First-principles data

As measured, ZnSe (F-43m) at ambient pressure has a volume of 22.76 Å³/atom (diffraction). Within Stillinger-Weber (force field), zinc-blende ZnSe (#216) (at 1 GPa) is found to have a volume per atom of 22.4 Å³/atom.
Measurements on CsCl (CsCl type, Pm-3m) at ambient pressure find a band gap of 8.3 eV (mostly low-temperature values). α-CsCl (Pm-3m) (at 3 GPa) was studied in GW (G0W0@PBE), where its theoretical smallest valence-to-conduction band gap at the same k-point equals 7.538 eV.
MgAcPTe (#14) was studied in DFT (r2SCAN), where its formation enthalpy equals -1.36 eV per atom.
Within DFT (r2SCAN), BeLiBO3 (#9) is found to have a magnetic moment per atom of 0.00 μ_B/atom.
Within PET-MAD-S 1.6 (machine-learned potential), Sc2AlN3 (Immm) is found to have a volume per atom of 10.3 Å³/atom.
Within DFT (r2SCAN), Au6CuPd2Sc (#65) is found to have a density of 15.09 g/cc, an E_coh of 3.99 eV per atom and a total DOS at the Fermi energy of 0.29 per eV per atom.
tetragonal yttrium dicarbide (#139) (-3% uniaxial strain along [001]) was studied in PET-OMat-S (machine-learned potential), where its minimum optical phonon frequency ω_min at the Γ point (imaginary modes negative) equals 307.0 cm-1.
Within DFT (r2SCAN), a GaAcGe(011) slab (#74) is found to have an E_surf of 0.94 J/m2.
Within DFT (LDA), 2H-stannic sulfide (at 3 GPa) is found to have a minimum optical phonon frequency ω_min at the Γ point (imaginary modes negative) of 214.0 cm-1.
an Al3Pt2(10-10) slab (#164) (7.3 Å film) was studied in PET-MAD-S 1.6 (machine-learned potential), where its E_surf equals 2.04 J/m2.
PtRhIr2 (#99) was studied in PET-MAD-S 1.6 (machine-learned potential), where its minimum optical phonon frequency ω_min at the Γ point (imaginary modes negative) equals 83.58 cm-1.
Within r2SCAN linear response, Mn2MgP2 (#164) (transition: Néel) is found to have a Weiss constant θ from linear-response Jij of -2668 K.
Pt2LuSi (#62) was studied in DFT (r2SCAN), where its density equals 14.63 g/cc, its energy above the convex hull of competing phases equals -21 meV/atom, its E_coh equals 6.33 eV per atom and its total DOS at the Fermi energy equals 0.34 per eV per atom.
ZnLiPTe4 (#82) was studied in rev-vdW-DF2 (remark: doubtful: the gap is so narrow that the bands may be inverted), where its electron band mass equals 0.64 m0.
Within r2SCAN+rVV10, Li11Si6As5Te22 (C2) is found to have a formation enthalpy of -0.44 eV per atom.
hcp elemental magnesium (#194) (at 4 GPa) was studied in DFT-PBE, where its density of states within about 0.2 eV of the Fermi energy equals 0.386 states/eV per atom, its ⟨vF⟩ equals 9.783 10⁵ m/s, its isotropically averaged Drude plasma energy equals 7.655 eV, its in-plane Drude plasma frequency equals 7.505 eV, its ħω_p,c equals 7.946 eV and its orientationally averaged ρλ figure of merit equals 9.576 10⁻¹⁶ Ω m².
Within DFT (r2SCAN), LaYMg2Co4 (Pmm2) is found to have a density of 5.56 g/cc, an E_coh of 3.86 eV per atom and a total DOS at the Fermi energy of 0.57 per eV per atom.
Within hybrid DFT (HSE06), SrGeTeO6 (#149) is found to have a theoretical min. direct gap of 5.38 eV.
CuLi2KF5 (#38) was studied in DFT (r2SCAN), where its volume per atom equals 11.5 Å³/atom.
In experiments on AsNS2F6 (C2/m), the density is 2.66 g/cm³ (monoclinic, single crystal, 293 K, X-ray density, X-ray diffraction). AsNS2F6 (#12) was studied in optB86b-vdW, where its density equals 2.81 g/cc and its energy above the convex hull of competing phases equals 55 meV/atom.
Experiment gives C (Fd-3m) a shear modulus of 532.6 GPa (diamond, single crystal, GHz-ultrasonic interferometry), a Young's modulus of 1100 GPa (diamond, bulk), a Poisson's ratio of 0.07 (diamond, 298 K) and a Vickers hardness of 10000 kgf/mm² (diamond, CVD diamond). cubic diamond (carbon) was studied in rev-vdW-DF2, where its G_VRH equals 516.6 GPa, its modulus of elasticity (Hill average) equals 1110 GPa, its energy difference ΔE with respect to the P63/mmc phase equals 39.72 meV/atom, its νH equals 0.074 and its Vickers hardness predicted by an empirical model equals 78.02 GPa.
Within DFT (r2SCAN), PdRb3H3 (#123) is found to have a density of 3.48 g/cc, an energy above the convex hull of competing phases of 39 meV/atom and an E_coh of 2.15 eV per atom.
SnPtSe4 (#12) (no spin) was studied in r2SCAN+rVV10, where its theoretical min. direct gap equals 1.08 eV.
Ga2InBN4 (#6) was studied in DFT-PBE, where its hole effective mass (harmonic mean over directions) equals 0.393 m0.
In experiments on unstrained NiSb (breithauptite, P63/mmc), the density is 8.42 g/cm³ (natural mineral, minor Co and As). In experiments on unstrained NiSb (breithauptite, niccolite type, P63/mmc), a = 3.942, c = 5.155 Å (298 K, X-ray diffraction). hexagonal nickel monoantimonide (+3% uniaxial strain along [0001]) was studied in DFT-PBEsol, where its lattice constant a equals 3.882 Å, its lattice parameter c equals 5.224 Å, its density equals 8.792 g/cc, its ⟨dNN⟩ equals 2.594 Å, its shortest Sb nearest-neighbour distance equals 2.594 Å and its distance from Sb to its farthest first-shell neighbor equals 2.594 Å.
magnesium germanium nitride (MgGeN2) (#160) (+1.5% biaxial strain in the (0001) plane, other dimensions held) was studied in DFT-PBE, where its strain energy Es equals 5.405 meV/atom and its mean in-plane normal stress in the tension-positive convention equals 4.630 GPa.
RbBS2 (#160) was studied in r2SCAN+rVV10, where its formation enthalpy equals -0.92 eV per atom.
Within hybrid DFT (HSE06), an Al2NP(11-20) slab (#156) (7.0 Å film) is found to have a theoretical band gap Eg of 2.40 eV.
Cr2ScKO8 (#12) was studied in DFT (r2SCAN), where its high-frequency dielectric constant ε∞ equals 3.27, its minimum optical vibrational frequency equals 61 cm-1, its highest Γ-point phonon frequency including LO–TO splitting equals 1046 cm-1, its refractive index for light polarised along the slowest principal axis equals 1.89 and its largest principal component of the Born dynamical charge on scandium equals 5.95 e.
FeMn2LiO4 (#31) was studied in hybrid DFT (HSE06), where its magnetic moment per atom equals 0.62 μ_B/atom.
In2Mg (#139) was studied in r2SCAN, for the best-conducting or the mean polarisation, where its lowest plasmon resonance energy (max-conductivity or avg. polarization) equals 11.37 eV.
HgCu2YP2 (#164) was studied in DFT (r2SCAN), where its formation enthalpy equals -0.53 eV per atom.